RuGdH3 (Pm-3m), element: H by a learned potential, harmonic, on a structure that the potential relaxed and DFT didn't → ratio of the lowest phonon gap's upper edge to its lower (1 if there is no gap) by a learned potential 2.6, zero-point energy by a learned potential 108.9 meV per atom, vibrational entropy at 298 K by a learned potential 94.5 J/(mol K), mean frequency of H's vibrations by a learned potential 900 cm⁻¹, root-mean-square displacement of H along one axis at 298 K by a learned potential 0.165 Å
Mg(ClO4)2 (P21/c) by PBEsol, quasi-harmonic to first order, at constant pressure, with the electrons' part, if any → heat capacity at constant pressure at 300 K by PBEsol 183 J/(mol K)
NaCl-type CsF by PBEsol → mean linear thermal expansion coefficient at 300 K 34.73 10⁻⁶/K, mean Grüneisen parameter at 300 K 1.776, heat capacity at constant pressure at 300 K 51.30 J/(mol K), entropy at 298.15 K 92.40 J/(mol K); vs expt.: linear thermal expansion coefficient 32 10⁻⁶/K (NaCl type), Grüneisen parameter 1.49 (298.15 K, thermodynamic), heat capacity 51.1 J/(mol K) (298 K), standard entropy 92.8 J/(mol K) (298 K)
Hf2CrMgN4 (I-4m2) by PBEsol, quasi-harmonic to first order, at constant pressure → heat capacity at constant pressure at 300 K by PBEsol 155.2 J/(mol K)